DFT results

At the HSEsol level, Ba2ZnSb2 (Ibam) shows a volume of 34.9 Å³ per atom. In experiments on Ba2ZnSb2 (Ibam), the volume is 35.37 Å³/atom (200 K, diffraction).
According to AM05, tetragonal LiAg2NbSe4 (P-42m) has a volume of 29.3 Å³ per atom.
At the DFT (LDA) level, rhombohedral CaAuH3 (R3m) shows a volume of 11.5 Å³ per atom.
At the TM level, Ti4TaCo3 (P4/mmm) (+1.6% uniaxial strain along [110]) shows a volume of 14.0 Å³ per atom.
According to DFT-PBEsol, monoclinic ordered Pb2SnSe1.5Te1.5 (Cm) (at p = 1.5 GPa) has a volume of 29.2 Å³ per atom.
At the r²SCAN+U level, monoclinic manganese(III) orthophosphate (C2/c) shows a volume of 11.0 Å³ per atom.
At the DFT-PBEsol level, hexagonal Ti6AlSn (P-6m2) (periodic 1/1 multilayer) shows a volume of 16.8 Å³ per atom.
At the DFT-HSE06 level, FeSi-type osmium monosilicide (P2_13) shows a volume of 13.3 Å³ per atom. Experiment gives it a volume of 13.22 Å³/atom (diffraction).
At the BEEF-vdW level, LaZr2Ir2 (I4/mmm) shows a volume of 23.2 Å³ per atom.
According to DFT-r2SCAN, orthorhombic Ge2N2O (Cmc2_1) (+2% [010] uniaxial strain) has a volume of 14.0 Å³ per atom. As measured, unstrained Ge2N2O (Cmc21) has a volume of 13.68 Å³/atom (diffraction).
According to r²SCAN+rVV10, monoclinic Ba2Ag(PO4)2 (C2/m) has a volume of 16.4 Å³ per atom.
According to DFT-PBEsol, 4H-zinc monosulfide (P6_3mc) ((0001) plane strained biaxially by +3.6%) has a volume of 20.2 Å³ per atom. When unstrained ZnS (4-layer polytype, P63mc) is measured, the volume is 19.81 Å³/atom (diffraction).
At the r²SCAN+D3 level, tetragonal Sm2Ti2O5S2 (I4/mmm) shows a volume of 15.2 Å³ per atom. Experimentally, Sm2Ti2O5S2 (I4/mmm) has a volume of 15.22 Å³/atom (diffraction).
According to DFT-r2SCAN, tetragonal Ca2Pt3GaSi4 (P-4m2) has a volume of 17.5 Å³ per atom.
At the r²SCAN+rVV10 level, KCuZrTeSe2 (Cmcm) shows a volume of 26.3 Å³ per atom.
At the HSE12 level, orthorhombic TaNb2V2 (Cmcm) (remark: doubtful: it relaxed to a cell whose proportions differ from the given one's by over 8%) shows a volume of 16.1 Å³ per atom.
At the PET-OMat-S (machine-learned potential) level, trigonal RuPd3Co2 (P3m1) shows a volume of 13.7 Å³ per atom.
At the PET-MAD-S 1.6 (machine-learned potential) level, rhombohedral KNa2LaI6 (R3) ((0001) plane strained biaxially by +1%) shows a volume of 43.4 Å³ per atom.
At the DFT-r2SCAN level, CdGa2GeAs4 (I-42m) shows a volume of 24.0 Å³ per atom.
At the DFT-r2SCAN level, hexagonal Mg4MnB10 (P6/mmm) shows a volume of 9.2 Å³ per atom.
At the rVV10 level, trigonal NbRe2Se2Te4 (P3m1) shows a volume of 26.0 Å³ per atom.
According to r²SCAN+D3(BJ), monoclinic HgPtCl6 (C2/m) (-1.5% [001] uniaxial strain) has a volume of 24.4 Å³ per atom.
At the rev-vdW-DF2 level, trigonal ordered Ga0.875Al0.125Te0.25Se0.75 (P3m1) (at p = 2 GPa) shows a volume of 24.8 Å³ per atom.
According to DFT-PBEsol, IrAsSe (P213) has a volume of 17.5 Å³ per atom.